In the lab, FeTe2 (Pnnm) at ambient pressure shows a heat capacity of 73.89 J/(mol K) (302.2 K) and a standard entropy of 100.3 J/(mol K) (298 K). We ran PET-OMAD-S (machine-learned potential) on orthorhombic FeTe<sub>2</sub> (at 1.5 GPa) and found that its minimum optical phonon frequency ω<sub>min</sub> at the Γ point (imaginary modes negative) is 103.7 cm-1, its isotropically averaged linear thermal expansion coefficient (TEC) at 300 K is 9.186 ×10⁻⁶ K⁻¹, its Grüneisen constant γ at 300 K is 1.576, its C<sub>p</sub>(300 K) is 70.98 J/(mol K) and its entropy at 298.15 K is 95.85 J/(mol K).

When SiO2 (P3221) is measured, the linear thermal expansion coefficient is 14 10⁻⁶/K (quartz, quartz sand), the linear thermal expansion coefficient is 13.37 10⁻⁶/K (α-quartz, single crystal, in the basal plane), the linear thermal expansion coefficient is 14 10⁻⁶/K (low quartz, along c, 273 to 833 K), the Grüneisen parameter is 0.68 (quartz) and the heat capacity is 44.4 J/(mol K) (quartz, 300 K, constant stress). When α-quartz SiO<sub>2</sub> is calculated with DFT (r2SCAN), the minimum optical phonon frequency ω<sub>min</sub> at the Γ point (imaginary modes negative) is 132.5 cm-1, the isotropically averaged linear thermal expansion coefficient (TEC) at 300 K is 10.63 ×10⁻⁶ K⁻¹, the α<sub>⊥c</sub>(300 K) is 12.12 ×10⁻⁶ K⁻¹, the linear expansion coefficient α<sub>∥c</sub> at 300 K is 7.662 ×10⁻⁶ K⁻¹, the Grüneisen constant γ at 300 K is 0.629 and the C<sub>p</sub>(300 K) is 44.37 J/(mol K).

We ran PET-OMAD-S (machine-learned potential) on In2Al2PBi3 (P-4m2) and found that its minimum optical phonon frequency ω<sub>min</sub> at the Γ point (imaginary modes negative) is 32.42 cm-1, its isotropically averaged linear thermal expansion coefficient (TEC) at 300 K is 2.453 ×10⁻⁶ K⁻¹, its Grüneisen constant γ at 300 K is 0.258, its C<sub>p</sub>(300 K) is 188.00 J/(mol K) and its entropy at 298.15 K is 326.00 J/(mol K).

Experiment gives BeO (P63mc) a linear thermal expansion coefficient of 7.1 10⁻⁶/K (in the basal plane, 301 to 525 K), a linear thermal expansion coefficient of 8.9 10⁻⁶/K (along c, 301 to 1405 K) and a heat capacity of 24.92 J/(mol K). Experiment gives BeO (bromellite, P63mc) a standard entropy of 3.38 cal/(mol K) (298 K). When tetragonal BeO (P4<sub>2</sub>/mnm) is calculated with DFT (r2SCAN), the minimum optical phonon frequency ω<sub>min</sub> at the Γ point (imaginary modes negative) is 186.8 cm-1, the α<sub>⊥c</sub>(300 K) is 5.096 ×10⁻⁶ K⁻¹, the linear expansion coefficient α<sub>∥c</sub> at 300 K is 3.360 ×10⁻⁶ K⁻¹, the C<sub>p</sub>(300 K) is 26.16 J/(mol K) and the entropy at 298.15 K is 14.470 J/(mol K).

We ran DFT (PBEsol) on cubic perovskite CsMgCl<sub>3</sub> and found that its minimum optical phonon frequency ω<sub>min</sub> at the Γ point (imaginary modes negative) is 81.11 cm-1, its mean clamped-ion dielectric constant is 3.097, its isotropically averaged linear thermal expansion coefficient (TEC) at 300 K is 26.09 ×10⁻⁶ K⁻¹, its Grüneisen constant γ at 300 K is 1.792, its C<sub>p</sub>(300 K) is 123.95 J/(mol K) and its entropy at 298.15 K is 192.90 J/(mol K).

When rhombohedral AuRhO<sub>2</sub> (R-3m) is calculated with PET-OMAD-S (machine-learned potential), the minimum optical phonon frequency ω<sub>min</sub> at the Γ point (imaginary modes negative) is 107.8 cm-1, the isotropically averaged linear thermal expansion coefficient (TEC) at 300 K is 6.711 ×10⁻⁶ K⁻¹, the α<sub>⊥c</sub>(300 K) is 5.717 ×10⁻⁶ K⁻¹, the linear expansion coefficient α<sub>∥c</sub> at 300 K is 8.700 ×10⁻⁶ K⁻¹, the Grüneisen constant γ at 300 K is 1.399 and the C<sub>p</sub>(300 K) is 77.04 J/(mol K).

We ran DFT (r2SCAN) on cubic TaIrSi (F-43m) and found that its minimum optical phonon frequency ω<sub>min</sub> at the Γ point (imaginary modes negative) is 201.2 cm-1, its isotropically averaged linear thermal expansion coefficient (TEC) at 300 K is 4.784 ×10⁻⁶ K⁻¹, its Grüneisen constant γ at 300 K is 1.518, its C<sub>p</sub>(300 K) is 68.46 J/(mol K) and its entropy at 298.15 K is 84.48 J/(mol K).

We ran DFT (r2SCAN) on orthorhombic SiGe (Pmma) and found that its minimum optical phonon frequency ω<sub>min</sub> at the Γ point (imaginary modes negative) is 108.7 cm-1, its isotropically averaged linear thermal expansion coefficient (TEC) at 300 K is 4.245 ×10⁻⁶ K⁻¹, its Grüneisen constant γ at 300 K is 0.647, its C<sub>p</sub>(300 K) is 42.90 J/(mol K) and its entropy at 298.15 K is 49.34 J/(mol K).

We ran DFT (r2SCAN) on cubic Cu<sub>2</sub>As (Fm-3m) and found that its minimum optical phonon frequency ω<sub>min</sub> at the Γ point (imaginary modes negative) is 131.9 cm-1, its C<sub>p</sub>(300 K) is 74.85 J/(mol K) and its entropy at 298.15 K is 118.35 J/(mol K).

When cubic MgHfAg<sub>2</sub> (Fm-3m) is calculated with DFT (PBEsol), the minimum optical phonon frequency ω<sub>min</sub> at the Γ point (imaginary modes negative) is 99.28 cm-1, the isotropically averaged linear thermal expansion coefficient (TEC) at 300 K is 12.50 ×10⁻⁶ K⁻¹, the Grüneisen constant γ at 300 K is 1.844, the C<sub>p</sub>(300 K) is 98.96 J/(mol K) and the entropy at 298.15 K is 160.96 J/(mol K).

Experimentally, InAs (F-43m) has a Grüneisen parameter of 0.57 (high-temperature value, thermal expansion) and a standard entropy of 75.7 J/(mol K) (single crystal, 298 K). Experimentally, InAs (cubic, F-43m) has a heat capacity of 47.78 J/(mol K). Experimentally, InAs (sphalerite, F-43m) has a linear thermal expansion coefficient of 4.7 10⁻⁶/K (300 K). When tetragonal InAs (P4<sub>2</sub>/mnm) is calculated with DFT (r2SCAN), the minimum optical phonon frequency ω<sub>min</sub> at the Γ point (imaginary modes negative) is 10.18 cm-1, the isotropically averaged linear thermal expansion coefficient (TEC) at 300 K is 4.796 ×10⁻⁶ K⁻¹, the Grüneisen constant γ at 300 K is 0.575, the C<sub>p</sub>(300 K) is 47.70 J/(mol K) and the entropy at 298.15 K is 78.14 J/(mol K).

We ran DFT (PBEsol) on Al3InP2As2 (Pmm2) and found that its minimum optical phonon frequency ω<sub>min</sub> at the Γ point (imaginary modes negative) is 60.14 cm-1, its isotropically averaged linear thermal expansion coefficient (TEC) at 300 K is 3.525 ×10⁻⁶ K⁻¹, its Grüneisen constant γ at 300 K is 0.495, its C<sub>p</sub>(300 K) is 175.36 J/(mol K) and its entropy at 298.15 K is 218.72 J/(mol K).

When rhombohedral MgY<sub>2</sub>HfO<sub>6</sub> (R-3) is calculated with DFT (r2SCAN), the minimum optical phonon frequency ω<sub>min</sub> at the Γ point (imaginary modes negative) is 115.3 cm-1, the isotropically averaged linear thermal expansion coefficient (TEC) at 300 K is -1.763 ×10⁻⁶ K⁻¹, the Grüneisen constant γ at 300 K is -0.212, the C<sub>p</sub>(300 K) is 194.9 J/(mol K) and the entropy at 298.15 K is 199.5 J/(mol K).

We ran PET-OMAD-S (machine-learned potential) on WC-type ZrSe and found that its minimum optical phonon frequency ω<sub>min</sub> at the Γ point (imaginary modes negative) is 236.1 cm-1, its isotropically averaged linear thermal expansion coefficient (TEC) at 300 K is 8.468 ×10⁻⁶ K⁻¹, its Grüneisen constant γ at 300 K is 1.505, its C<sub>p</sub>(300 K) is 47.26 J/(mol K) and its entropy at 298.15 K is 60.90 J/(mol K).

We ran DFT (PBEsol) on BeSnPAs (I212121) and found that its minimum optical phonon frequency ω<sub>min</sub> at the Γ point (imaginary modes negative) is 84.84 cm-1, its isotropically averaged linear thermal expansion coefficient (TEC) at 300 K is 4.886 ×10⁻⁶ K⁻¹, its Grüneisen constant γ at 300 K is 0.629, its C<sub>p</sub>(300 K) is 84.60 J/(mol K) and its entropy at 298.15 K is 105.52 J/(mol K).

In experiments on Cd2V2O7 (C2/m), the heat capacity is 223 J/(mol K) (320 K, differential scanning calorimetry). We ran DFT (r2SCAN) on Cd2V2O7 (C2/m) and found that its minimum optical phonon frequency ω<sub>min</sub> at the Γ point (imaginary modes negative) is 83.16 cm-1, its isotropically averaged linear thermal expansion coefficient (TEC) at 300 K is 3.584 ×10⁻⁶ K⁻¹, its Grüneisen constant γ at 300 K is 0.450, its C<sub>p</sub>(300 K) is 208.3 J/(mol K) and its entropy at 298.15 K is 250.2 J/(mol K).

When orthorhombic Mg<sub>2</sub>AsN<sub>3</sub> (Cmc2<sub>1</sub>) is calculated with DFT (r2SCAN), the minimum optical phonon frequency ω<sub>min</sub> at the Γ point (imaginary modes negative) is 189.8 cm-1, the isotropically averaged linear thermal expansion coefficient (TEC) at 300 K is 4.390 ×10⁻⁶ K⁻¹, the Grüneisen constant γ at 300 K is 0.792, the C<sub>p</sub>(300 K) is 102.96 J/(mol K) and the entropy at 298.15 K is 83.76 J/(mol K).

We ran DFT (PBEsol) on tetragonal Al<sub>5</sub>P<sub>2</sub>As<sub>3</sub> (I-4m2) and found that its minimum optical phonon frequency ω<sub>min</sub> at the Γ point (imaginary modes negative) is 74.55 cm-1, its mean clamped-ion dielectric constant is 9.070, its isotropically averaged linear thermal expansion coefficient (TEC) at 300 K is 2.894 ×10⁻⁶ K⁻¹, its Grüneisen constant γ at 300 K is 0.414, its C<sub>p</sub>(300 K) is 215.4 J/(mol K) and its entropy at 298.15 K is 258.5 J/(mol K).

When orthorhombic Cu<sub>2</sub>PtNi (Pmmm) is calculated with PET-OMAD-S (machine-learned potential), the minimum optical phonon frequency ω<sub>min</sub> at the Γ point (imaginary modes negative) is 103.2 cm-1, the isotropically averaged linear thermal expansion coefficient (TEC) at 300 K is 12.65 ×10⁻⁶ K⁻¹, the Grüneisen constant γ at 300 K is 2.237, the C<sub>p</sub>(300 K) is 96.64 J/(mol K) and the entropy at 298.15 K is 133.52 J/(mol K).

We ran DFT (PBEsol) on cubic TiFeCoAl (F-43m) and found that its minimum optical phonon frequency ω<sub>min</sub> at the Γ point (imaginary modes negative) is 276.7 cm-1, its isotropically averaged linear thermal expansion coefficient (TEC) at 300 K is 7.510 ×10⁻⁶ K⁻¹, its Grüneisen constant γ at 300 K is 1.536, its C<sub>p</sub>(300 K) is 87.24 J/(mol K) and its entropy at 298.15 K is 84.60 J/(mol K).

We ran DFT (PBEsol) on half-Heusler ZrIrAs and found that its minimum optical phonon frequency ω<sub>min</sub> at the Γ point (imaginary modes negative) is 174.7 cm-1, its isotropically averaged linear thermal expansion coefficient (TEC) at 300 K is 6.754 ×10⁻⁶ K⁻¹, its Grüneisen constant γ at 300 K is 1.695, its C<sub>p</sub>(300 K) is 71.16 J/(mol K) and its entropy at 298.15 K is 97.05 J/(mol K).

When tetragonal Mg<sub>2</sub>SeTe (I-42d) is calculated with DFT (PBEsol), the minimum optical phonon frequency ω<sub>min</sub> at the Γ point (imaginary modes negative) is 58.60 cm-1, the isotropically averaged linear thermal expansion coefficient (TEC) at 300 K is 3.660 ×10⁻⁶ K⁻¹, the Grüneisen constant γ at 300 K is 0.351, the C<sub>p</sub>(300 K) is 93.12 J/(mol K) and the entropy at 298.15 K is 144.80 J/(mol K).

When rhombohedral RbScSe<sub>2</sub> (R-3m) is calculated with PET-OMAD-S (machine-learned potential), the minimum optical phonon frequency ω<sub>min</sub> at the Γ point (imaginary modes negative) is 74.96 cm-1, the isotropically averaged linear thermal expansion coefficient (TEC) at 300 K is 17.53 ×10⁻⁶ K⁻¹, the α<sub>⊥c</sub>(300 K) is 13.24 ×10⁻⁶ K⁻¹, the linear expansion coefficient α<sub>∥c</sub> at 300 K is 26.11 ×10⁻⁶ K⁻¹, the Grüneisen constant γ at 300 K is 1.469 and the C<sub>p</sub>(300 K) is 98.32 J/(mol K).

We ran DFT (r2SCAN) on orthorhombic In<sub>6</sub>PAs<sub>4</sub>Sb (Pmm2) and found that its minimum optical phonon frequency ω<sub>min</sub> at the Γ point (imaginary modes negative) is 36.54 cm-1, its isotropically averaged linear thermal expansion coefficient (TEC) at 300 K is 4.615 ×10⁻⁶ K⁻¹, its Grüneisen constant γ at 300 K is 0.574, its C<sub>p</sub>(300 K) is 284.5 J/(mol K) and its entropy at 298.15 K is 468.4 J/(mol K).

We ran DFT (r2SCAN) on monoclinic Ga<sub>2</sub>Al<sub>3</sub>P<sub>5</sub> (C2) and found that its minimum optical phonon frequency ω<sub>min</sub> at the Γ point (imaginary modes negative) is 125.0 cm-1, its isotropically averaged linear thermal expansion coefficient (TEC) at 300 K is 3.887 ×10⁻⁶ K⁻¹, its Grüneisen constant γ at 300 K is 0.617, its C<sub>p</sub>(300 K) is 209.8 J/(mol K) and its entropy at 298.15 K is 222.1 J/(mol K).

Experimentally, AgBiTe2 (phase not stated) has a linear thermal expansion coefficient of 20 10⁻⁶/K (above 120 C, intermediate phase). When rhombohedral AgBiTe<sub>2</sub> (R-3m) is calculated with DFT (PBEsol), the minimum optical phonon frequency ω<sub>min</sub> at the Γ point (imaginary modes negative) is 62.21 cm-1, the isotropically averaged linear thermal expansion coefficient (TEC) at 300 K is 18.47 ×10⁻⁶ K⁻¹, the Grüneisen constant γ at 300 K is 2.238, the C<sub>p</sub>(300 K) is 102.76 J/(mol K) and the entropy at 298.15 K is 206.84 J/(mol K).

We ran DFT (PBEsol) on CdAlAsSe (R3m) and found that its minimum optical phonon frequency ω<sub>min</sub> at the Γ point (imaginary modes negative) is 47.43 cm-1, its isotropically averaged linear thermal expansion coefficient (TEC) at 300 K is 4.595 ×10⁻⁶ K⁻¹, its Grüneisen constant γ at 300 K is 0.554, its C<sub>p</sub>(300 K) is 92.72 J/(mol K) and its entropy at 298.15 K is 139.80 J/(mol K).

We ran DFT (PBEsol) on tetragonal BaMgSbF (P4/nmm) and found that its minimum optical phonon frequency ω<sub>min</sub> at the Γ point (imaginary modes negative) is 66.59 cm-1, its isotropically averaged linear thermal expansion coefficient (TEC) at 300 K is 16.67 ×10⁻⁶ K⁻¹, its Grüneisen constant γ at 300 K is 1.320, its C<sub>p</sub>(300 K) is 96.40 J/(mol K) and its entropy at 298.15 K is 146.12 J/(mol K).

We ran DFT (r2SCAN) on SnSi5C6 (P3m1) and found that its minimum optical phonon frequency ω<sub>min</sub> at the Γ point (imaginary modes negative) is 97.08 cm-1, its isotropically averaged linear thermal expansion coefficient (TEC) at 300 K is 2.392 ×10⁻⁶ K⁻¹, its Grüneisen constant γ at 300 K is 0.690, its C<sub>p</sub>(300 K) is 174.0 J/(mol K) and its entropy at 298.15 K is 134.6 J/(mol K).

We ran DFT (PBEsol) on VFe2Ga (Fm-3m) and found that its minimum optical phonon frequency ω<sub>min</sub> at the Γ point (imaginary modes negative) is 217.2 cm-1, its isotropically averaged linear thermal expansion coefficient (TEC) at 300 K is 8.151 ×10⁻⁶ K⁻¹, its Grüneisen constant γ at 300 K is 1.828, its C<sub>p</sub>(300 K) is 91.08 J/(mol K) and its entropy at 298.15 K is 96.76 J/(mol K).

We ran DFT (PBEsol) on Y2CuIn (Fm-3m) and found that its minimum optical phonon frequency ω<sub>min</sub> at the Γ point (imaginary modes negative) is 41.73 cm-1, its isotropically averaged linear thermal expansion coefficient (TEC) at 300 K is 16.02 ×10⁻⁶ K⁻¹, its C<sub>p</sub>(300 K) is 102.36 J/(mol K) and its entropy at 298.15 K is 189.64 J/(mol K).

We ran PET-OMAD-S (machine-learned potential) on tetragonal CaMoS<sub>4</sub> (I4<sub>1</sub>/a) and found that its minimum optical phonon frequency ω<sub>min</sub> at the Γ point (imaginary modes negative) is 37.13 cm-1, its isotropically averaged linear thermal expansion coefficient (TEC) at 300 K is 16.93 ×10⁻⁶ K⁻¹, its Grüneisen constant γ at 300 K is 1.293, its C<sub>p</sub>(300 K) is 137.82 J/(mol K) and its entropy at 298.15 K is 200.46 J/(mol K).